{"compound": "BaPbHf2Se2S4", "space_group": "Pmn21", "method": "HSEsol, of the electrons alone, at long wavelengths", "refractive index n": 2.992, "birefringence Δn": 0.026}
{"compound": "spinel cobalt chromite", "system": "lattice parameters and atomic positions from r2SCAN+D3", "method": "HSE06", "remark": "on the structure from r²SCAN+D3, of the electrons alone, at long wavelengths", "refractive index n": 2.18, "birefringence Δn": 0.000}
{"compound": "Ba2HgB2O6", "space_group": "Pbca", "method": "r2SCAN0, of the electrons alone, at long wavelengths", "refractive index n": 1.654, "birefringence Δn": 0.126}
{"compound": "spinel ZnGa2O4", "space_group": "Fd-3m", "method": "revPBE+D3", "remark": "of the electrons alone, at long wavelengths", "refractive index n": 2.05, "birefringence Δn": 0.000, "expt.": "refractive index 1.948 (spinel, single crystal, at 600 nm, ellipsometry)"}
{"compound": "B1 lithium chloride", "method": "r2SCAN", "remark": "of the electrons alone, at long wavelengths", "refractive index n": 1.68, "birefringence Δn": 0.000, "expt.": "refractive index 1.662 (at 589 nm, 298 K)"}
{"compound": "IrSc2Ba3O9", "space_group": "P-3m1", "method": "HSE06, on the structure from r2SCAN, of the electrons alone, at long wavelengths", "refractive index n": 2.295, "birefringence Δn": 0.018}
{"compound": "cubic perovskite rubidium cobalt fluoride", "system": "geometry optimized at the r²SCAN-D4 level", "method": "PBEsol+U", "remark": "on the structure from r²SCAN+D4, of the electrons alone, at long wavelengths", "refractive index n": 1.64, "birefringence Δn": 0.000, "expt.": "refractive index 1.504 (powder, at 589 nm, grain immersion)"}
{"compound": "Cs2W3O12Te", "space_group": "P63", "method": "PBE0", "remark": "of the electrons alone, at long wavelengths", "refractive index n": 1.93, "birefringence Δn": 0.143}